HSE06@PBE run on K3BrO (space group Pm-3m), on the lattice of K3AuO finished: computed smallest valence-to-conduction band gap at the same k-point = 2.409 eV
GGA-PBEsol run on zinc-blende AlP (space group F-43m), -0.5% biaxial strain in the (001) plane finished: computed smallest valence-to-conduction band gap at the same k-point = 3.149 eV [measured: unstrained AlP (F-43m): smallest direct gap = 3.56 eV (300 K)]
PW91 run on zinc-blende ZnS finished: computed smallest valence-to-conduction band gap at the same k-point = 2.011 eV [measured: band gap = 3.54 eV (β, 300 K)]
HSE06@PBE run on ZnBeS2 (space group P3m1, no. 156), -1.5% (0001) biaxial strain finished: computed smallest valence-to-conduction band gap at the same k-point = 4.423 eV
GGA-PBEsol run on B1 CaTe, at 8 GPa finished: computed smallest valence-to-conduction band gap at the same k-point = 2.219 eV
PBE0@PBE run on KPd2O3 (space group R-3m), +1% biaxial strain in the (0001) plane finished: computed smallest valence-to-conduction band gap at the same k-point = 2.677 eV
GW (G₀W₀@PBE) run on Ca2NH (space group P-3m1, no. 164), shear strain of +4.5% between the [11-20] and [1-100] directions finished: computed smallest valence-to-conduction band gap at the same k-point = 2.393 eV
WC run on YNiSb (space group F-43m), +3.6% biaxial strain in the (001) plane (remark: doubtful: the gap is so narrow that the bands may be crossed or inverted) finished: computed smallest valence-to-conduction band gap at the same k-point = 0.971 eV
GGA-PBEsol run on 3R-AlCuO2, at 4 GPa finished: computed smallest valence-to-conduction band gap at the same k-point = 2.534 eV
rev-vdW-DF2 run on Al2GaN3 (space group I4/mmm, no. 139), uniaxial strain ε = +3% along [100] finished: computed smallest valence-to-conduction band gap at the same k-point = 2.929 eV [measured: Al2GaN3 (alloy, P63mc): band gap = 4.87 eV (film, optical transmittance and reflectance)]
PBE0@PBE run on Li3Sb (space group Fm-3m), +0.8% uniaxial strain along [110] finished: computed smallest valence-to-conduction band gap at the same k-point = 3.737 eV [measured: Li3Sb (Fm-3m): smallest direct gap = 3.1 eV (film, optical)]
GGA-PBEsol run on (11-20) SnSi3 surface (space group R3m, no. 160), 8.1-Å-thick slab passivated with hydrogen finished: computed smallest valence-to-conduction band gap at the same k-point = 1.078 eV
DFT-LDA run on Nowotny–Juza MgLiAs finished: computed smallest valence-to-conduction band gap at the same k-point = 1.763 eV
r²SCAN run on (110) SnSe2 surface (space group I-42d, no. 122), 8.9 Å thick finished: computed smallest valence-to-conduction band gap at the same k-point = 1.664 eV [measured: bulk SnSe2 (CdI2 type, P-3m1): smallest direct gap = 1.62 eV (single crystal, 300 K, forbidden direct transitions, optical absorption edge)]
PBE+SOC run on MgO (space group Fm-3m, no. 225) finished: computed smallest valence-to-conduction band gap at the same k-point = 4.745 eV [measured: band gap = 7.67 eV (ground-state structure, not zinc-blende; at Γ)]
GGA-PBE run on (100) Ga4InP5 surface (space group Imm2, no. 44), 4.0 Å thick finished: computed smallest valence-to-conduction band gap at the same k-point = 1.916 eV